Task: estimate the r2SCAN result for manganese boride (Mn3B) (#63).
Answer: volume 11 Å³/atom

Q: What does r2SCAN with HSE06 band edges give for carbon substituting for arsenic (C_{As}) in calcium gallium arsenide (CaGa2As2) (#166) (optimal growth conditions for forming the defect)?
A: The formation energy with Fermi level at valence band top (charge 0) is 1.34 eV and the formation energy with Fermi level at valence band top (charge -1) is 1.34 eV.

Q: What does r2SCAN give for Au3GeBi2 (#44)?
A: The resistivity times mean free path along worst axis is 18.2 ×10⁻¹⁶ Ω m².

Task: estimate the ensemble Monte Carlo (on r2SCAN's valleys corrected by HSE06) result for In2TeSe (#187).
Answer: fall of the electrons' velocity between the field of its maximum and twice that field 17 %, maximum drift velocity of electrons 1.20 10⁷ cm/s, field at which electrons reach 90% of their maximum velocity 6.3 kV/cm, electron mobility along the field by Monte Carlo 2600 cm²/(V s), mean energy of electrons at 20 kV/cm 0.246 eV and mean velocity of electrons over their first 50 nm at 20 kV/cm 1.81 10⁷ cm/s

Task: estimate the r2SCAN result for Ca2Co2Si2C (#12).
Answer: quadrupole coupling size (Co) 30.4 MHz, highest NQR line (Co) 5.99 MHz, field gradient Vzz (Si) 3.45 ×10²¹ V/m², field gradient's asymmetry (Si) 0.51, field gradient Vzz (C) -3.87 ×10²¹ V/m² and field gradient's asymmetry (C) 0.33

Q: What does r2SCAN+rVV10 give for Nb3SeI3Br4 (#156) (T/K = 600)?
A: The median speed (heat carriers along the best direction) is 1.7 km/s and the median lifetime (heat carriers along the best direction) is 9.5 ps.

Q: What does r2SCAN give for a (011) slab of MgRh3 intermetallic (#44) (outermost layer Rh, subsurface Rh and Rh)?
A: The work function is 5.3 eV.

Q: What does HSE06 give for Pb2US4I (#12)?
A: The theoretical least direct gap is 1.59 eV.

Q: What does r2SCAN + spin-orbit coupling give for barium calcium platinum oxide (BaCa2PtO5) (#71)?
A: The r2SCAN gap with the coupling is 0.27 eV.

Task: estimate the r2SCAN+rVV10 result for Cm2SiAt2 (#164).
Answer: plasma frequency 1.40 eV, rms Fermi velocity 4.73 ×10⁵ m/s, resistivity times mean free path 130 ×10⁻¹⁶ Ω m², lowest plasma frequency 0.27 eV, highest plasma frequency 1.70 eV and resistivity times mean free path along best axis 88.1 ×10⁻¹⁶ Ω m²

Q: What does r2SCAN+D3(BJ) give for C4H8N2O2Se (#2) (P = 4.5 GPa) (remark: doubtful: the cell isn't fully relaxed)?
A: The volume is 8 Å³/atom.

Experimentally, MgMoO4 (C2/m) has an optical gap of 4.97 eV (the energy at which the edge's Urbach tails converge, from 100 to 500 K, by optical absorption, on a single crystal).
Task: estimate the HSE06 result for β-MgMoO4.
Answer: theoretical band gap 5.2 eV

Q: What does r2SCAN give for a (110) slab of yttrium scandium indium nitride (YSc2In2N5) (#139) (d_slab = 7.0 Å)?
A: The theoretical smallest direct gap is 0.638 eV.

Task: estimate the r2SCAN + spin-orbit coupling result for electrons in BOS (P1).
Answer: highest power factor over relaxation time (300 K) 81 ×10¹⁰ W/(m K² s), highest power factor over relaxation time (600 K) 130 ×10¹⁰ W/(m K² s) and highest power factor over relaxation time (900 K) 170 ×10¹⁰ W/(m K² s)

Task: estimate the PBEsol result for NiIr3Co4 intermetallic (#21) (remark: doubtful: it relaxed to a cell whose proportions differ from the given one's by over 8%).
Answer: net magnetic moment 0.7 μB/atom

Q: What does vdW-DF give for an ultrathin sheet of Ni2AsSe2 (180°-twisted bilayer, Se-on-As stacking)?
A: The work function is 5.3 eV.

Task: estimate the PBEsol result for Y3PTe2 (#164).
Answer: bulk modulus 74 GPa

Task: estimate the r2SCAN result for Ni5Zn4In (P4/mmm).
Answer: colour CIELAB (L*) 77, colour CIELAB (a*) -2, colour CIELAB (b*) 19 and colour CIELAB (C*) 19

Task: estimate the HSE06 result for In on Cd's site in Cu2CdGeSe2S2 (C2).
Answer: transition level above valence band (+1/0) 1.19 eV and transition level below conduction band (+1/0) 0.01 eV

Task: estimate the r2SCAN result for the Mössbauer signal from 193Ir nuclei in Ir2AuIn4 intermetallic (#166).
Answer: isomer shift against Ir metal (Ir) 0.21 mm/s

Q: What does r2SCAN with HSE06 band edges give for a nitrogen vacancy defect (Vac_{N}) in orthorhombic MgSiN2 (#33) (Wyck. 4a, frac. coords. 0.11 0.16 0.42)?
A: The transition level above valence band (0/-1) is 4.34 eV, the transition level below conduction band (0/-1) is 1.19 eV, the transition level above valence band (-1/-2) is 5.52 eV and the transition level below conduction band (-1/-2) is 0.01 eV.

Experiment gives Zr2Ni (I4/mcm) a C66 of 9.66 GPa (single crystal, 293 K).
Q: What does r2SCAN give for C16 Zr2Ni?
A: The elastic constant C66 is 4.4 GPa.

Q: What does r2SCAN give for the Mössbauer signal from 119Sn nuclei in Rh2Pt3Sn intermetallic (#70)?
A: The isomer shift against CaSnO3 or SnO2 (Sn) is 1.22 mm/s, the quadrupole splitting (Sn) is -0.38 mm/s, the field gradient Vzz (Sn) is 4.60 ×10²¹ V/m² and the field gradient's asymmetry (Sn) is 0.01.

Q: What does r2SCAN+D3(BJ) give for a (100) slab of strontium silver germanide (SrAgGe3) (#107) (d_slab = 9.1 Å)?
A: The work function is 3.7 eV.

Q: What does r2SCAN+rVV10 with HSE06 band edges give for Sr vacancy in rock-salt SrSe (Fm-3m)?
A: The zero phonon line (electron capture at charge -1) is 2.08 eV, the relaxation energy (electron capture at charge -1) is 0.43 eV, the mean phonon energy (electron capture at charge -1) is 19 meV, the lower bound on the Huang Rhys factor (electron capture at charge -1) is 23.0, the classical barrier to nonradiative capture (electron capture at charge -1) is 1.56 eV and the emission peak if radiative (electron capture at charge -1) is 1.65 eV.

Task: estimate the r2SCAN result for NiCu2Al4 intermetallic (#139).
Answer: interband ε2 (3 eV) 15 and interband ε2 (5 eV) 7.5

Measurements on Ca2Rh5B4 (Fmmm) find a volume of 13.54 Å³/atom (diffraction).
Q: What does r2SCAN give for calcium rhodium boride (Ca2Rh5B4) (#69)?
A: The zero point swelling is 0.61 % of volume, the volume at 300 K is 13.76 Å³/atom, the density at 300 K is 7.00 g/cm³, the static bulk modulus is 169 GPa, the bulk modulus at 0 K is 165 GPa and the bulk modulus at 300 K is 162 GPa.

Q: What does r2SCAN+rVV10 give for thallium copper telluride (TlCuTe) (#187)?
A: The mean Bader charge (Tl) is 0.44 e, the mean Bader charge (Cu) is 0.14 e and the mean Bader charge (Te) is -0.58 e.

Task: estimate the r2SCAN with HSE06 band edges result for an oxygen vacancy defect (Vac_{O}) in ilmenite-type ZnTiO3 (remark: further charges may be stable).
Answer: emission width at 300 K (hole capture at charge 0) 0.65 eV

Q: What does r2SCAN give for Sc6Os7Al16 intermetallic (#225)?
A: The bulk modulus is 152 GPa.

Task: estimate the r2SCAN result for KNa4CuO2Se (#123).
Answer: electrons per atom (filled shells, K 3p) 5.9, band centre from the valence band top (filled shells, K 3p) -13.18 eV, electrons per atom (filled shells, Cu 3d) 9.5, band centre from the valence band top (filled shells, Cu 3d) -1.50 eV, electrons per atom (filled shells, O 2p) 5.3 and band centre from the valence band top (filled shells, O 2p) -2.45 eV

Q: What does r2SCAN and r2SCAN+rVV10 give for barium bismuth fluoride (BaBi2F12) (#1)?
A: The static dielectric constant is 7.